F-43m CdSe(110) on C2/m SrBi2O4(100), fit 2 by r2SCAN+rVV10 → work of interfacial separation 0.290 J/m², minimum interfacial distance 2.26 Å, interface dipole 1.18 eV
Ti3VIr2 (P-3m1) by DFT-r2SCAN → Ti 3d orbital occupancy per atom 2.9, band center ε_3d − E_F of occupied Ti states -2.43 eV, V 3d orbital occupancy per atom 4.0, band center ε_3d − E_F of occupied V states -1.41 eV, Ir 5d orbital occupancy per atom 7.9, band center ε_5d − E_F of occupied Ir states -3.83 eV
Cu2GaSnTe4 (I-42m) by r2SCAN+rVV10 → imaginary part of the dielectric constant due to interband transitions at 3 eV 11, imaginary part of the dielectric constant due to interband transitions at 5 eV 7.8
Sr4In2N (I41/amd) by DFT-r2SCAN → PDOS(E_F) of strontium 4d orbitals per eV per atom of Sr 0.33, PDOS(E_F) of indium 5s orbitals per eV per atom of In 0.010, PDOS(E_F) of indium 5p orbitals per eV per atom of In 0.71, PDOS(E_F) of nitrogen 2p orbitals per eV per atom of N 0.047
AgRhF6 (P-1) by DFT-r2SCAN → B/G ratio 2.15, P-wave velocity V_P 3.13 km/s, shear wave velocity 1.68 km/s, Debye sound velocity v_D 1.87 km/s, T_Debye 235 K, κ_L,min 0.64 W/mK
FeNi2Ge (Fm-3m) by RPA@PBEsol (remark: doubtful: it includes the strain energy of another functional's geometry) → enthalpy of formation -0.14 eV/atom [measured: FeNi2Ge (alloy, Pm-3m): formation enthalpy = -103.2 kJ/mol (high-temperature direct reaction calorimetry)]
amorphous Se62Ge25In13 by r2SCAN+rVV10 (remark: a learned potential made the glass) → ρ 4.77 g/cc
TlMgPS4 (P21/m) by DFT-r2SCAN → enthalpy of formation -0.76 eV/atom
Fr2CuF6 (I4/mmm) by r2SCAN shifted to the HSE06 gap → refractive index perpendicular to the c axis at 589 nm 1.77, refractive index along the c axis at 589 nm 1.84
YSc2S3(10-12) surface (P-3m1) by DFT-r2SCAN → surface energy 0.59 J/m²
Hf3TaNi4AlSn3 (P-42m) by DFT-HSE06 → calculated minimum direct band gap 0.64 eV, calculated band gap with SOC 0.59 eV
InSbS (Cm), at 300 K by r2SCAN+rVV10 → κ-weighted median phonon group velocity for transport along the least conductive direction 1.1 km/s, median phonon lifetime (heat-carrying modes, minimum-κ direction) 47 ps
VMo2NiP4 (P-3m1) by DFT-r2SCAN → P 3p orbital occupancy per atom 3.6, band center ε_3p − E_F of occupied P states -4.66 eV
Cu3Au-type HfRh3 by revPBE+D3 → enthalpy of formation -0.74 eV/atom
NiIrPt2 (Cmmm) by DFT-r2SCAN → V/N 14.1 Å³ per atom
Y5AuGa2 (I4/mcm) by DFT-r2SCAN → unscreened plasma frequency 1.78 eV, RMS Fermi velocity 2.12 ×10⁵ m/s, figure of merit ρ_0λ 35.7 ×10⁻¹⁶ Ω m², smallest intraband plasma frequency 1.51 eV, max. plasma freq. 1.90 eV, ρ_0λ along the best axis 32.6 ×10⁻¹⁶ Ω m²